Simulation summary

Crystal  Symmetry  Case  Functional  Result  expt.
Li2PdO2  Immm  -0.75% uniaxial strain along [010]  DFT-PBEsol  conduction-band effective mass 0.83 m_e  -
rock-salt thorium mononitride  Fm$\bar{3}$m, no. 225  Br at the N position (BrN), 1 in 16  r2SCAN+SOC  density of states within about 0.4 eV of the Fermi energy 0.420 states/eV per atom  -
Pt$_3$Cs$_2$O$_4$  Fmmm, no. 69  -  DFT-HSE06  atomic volume 21 Å^3/atom  -
CdI2-type magnesium iodide  -  -  r2SCAN+D3(BJ)  bulk modulus K 17 GPa  -
LiBSiO$_4$  I$\bar{4}$, no. 82  at 15 GPa  HSEsol  theoretical E$_g$ 9.2 eV  -
cubic antiperovskite AlLa$_3$N  -  -  LDA+SOC  density of states within about 0.2 eV of the Fermi energy 0.538 states/eV per atom  -
K2NiF4-type cesium tetrachlorocadmate  I4/mmm, no. 139  S at the Cl position (SCl)  r2SCAN+rVV10, against HSE06's band edges  position of the defect's donor level below E$_{CBM}$ 2.96 eV; dopant's acceptor transition level relative to the VBM 2.37 eV; deepest defect level measured from the nearest band edge 2.18 eV  -
antifluorite potassium telluride  -  -  r2SCAN+rVV10  ρ 2.55 g/cm^3; cohesive energy of the solid 2.65 eV/atom  density 2.51 g/cm³ (fluorite, X-ray), cohesive energy 2.52 eV per atom (heats of formation)
TcMnBa$_2$O$_6$  R$\bar{3}$m, no. 166  -  r2SCAN+U  E$_{form}$ -2.5 eV/atom  -
ZrO$_2$ (zirconia)  P4$_2$/nmc, no. 137  +3% uniaxial strain along [110]  DFT-PBEsol  mean lateral strain ε$_{lat}$ -0.532 %  -
Al$_2$SeS  -  two-dimensional crystal, two layers, parallel, Se over S  DFT-PBE  theoretical lowest direct band-gap energy E$_{dir}$ 2.494 eV  -
Os$_4$GeSi$_3$  R3, no. 146  -  DFT-r2SCAN  magnetic moment 0.0 μB/atom  -
Fe$_2$O$_3$ (ferric oxide)  P1, no. 1  -  r2SCAN+U  ρ 4.85 g/cm^3  Fe2O3 (haematite, R-3c): density 5.2 g/cm³
VCs$_2$Cl$_5$  P4/mmm, no. 123  -  r2SCAN+U  atomic volume 34 Å^3/atom  -
Mg3SbN  Pm-3m  temperature: 300  r2SCAN+rVV10  lattice contribution to the thermal conductivity at room temperature, maximized over direction (Boltzmann equation, r2SCAN functional) 9.15 W m-1 K-1; κ$_L$ (avg., isotopically pure, 300 K, r2SCAN-BTE) 9.42 W m-1 K-1; relative weight of four-phonon processes in the scattering of heat-conducting phonons at room temperature (r2SCAN Boltzmann transport) 9 %; mean free path above which phonons carry half of the heat at room temperature (Boltzmann transport, r²SCAN) 22.0 nm  -
zinc-blende CdS  F-43m  +4.5% biaxial strain in the (001) plane, other dimensions held  DFT-PBEsol  frequency of the lowest Γ-point optical mode (negative values denote imaginary frequencies) 192.9 cm-1  -
TiScN$_2$  I4$_1$/amd, no. 141  -  DFT-PBEsol  ρ 4.97 g/cm^3; density of states at the Fermi level 0.32 per eV per atom  -
CsCl-type ZnLa  -  -  LDA (VWN)  density of states within about 0.2 eV of the Fermi energy 1.074 states/eV per atom; mean Fermi speed 3.978 10⁵ m/s  -
Ta$_6$CN$_2$(0001) surface  P$\bar{3}$1m, no. 162  -  DFT-r2SCAN  work function φ 4.8 eV  -
Tl3AsO4  P-43m  -  DFT-r2SCAN  ρ 7.43 g/cm^3; cohesive energy of the solid 3.61 eV/atom; density of states at the Fermi level 0.06 per eV per atom  -
Ti$_4$NiS$_8$  F$\bar{4}$3m, no. 216  -  DFT-r2SCAN  ρ 3.52 g/cm^3; energy above the convex hull of competing phases 13 meV per atom; cohesive energy of the solid 5.03 eV/atom; density of states at the Fermi level 0.19 per eV per atom  -
holmium pyrogermanate pyrochlore  -  -  DFT-r2SCAN  atomic volume 11 Å^3/atom  -
NbBaO$_3$Br  I4mm, no. 107  -  r2SCAN+rVV10  ρ 5.36 g/cm^3; energy above the convex hull of competing phases 192 meV per atom; cohesive energy of the solid 6.00 eV/atom  -
anti-NiAs-type niobium nitride  -  +1.2% biaxial strain in the (0001) plane  DFT-PBEsol  density of states within about 0.2 eV of the Fermi energy 0.218 states/eV per atom; mean Fermi speed 4.815 10⁵ m/s; Drude plasma energy ħω_p averaged over directions 3.624 eV; basal-plane Drude plasma energy ħω_p 3.375 eV; Drude plasma energy ħω_p along the c axis 4.076 eV; direction-averaged ρλ 19.32 10⁻¹⁶ Ω m²  NbN (Fm-3m): plasma energy 7.17 eV (film, 295 K, Drude-Lorentz fit to published optical spectra), plasma energy 9.15 eV (film, Drude-Lorentz fit to a published dielectric function), plasma energy 10.6 eV (film, ellipsometry)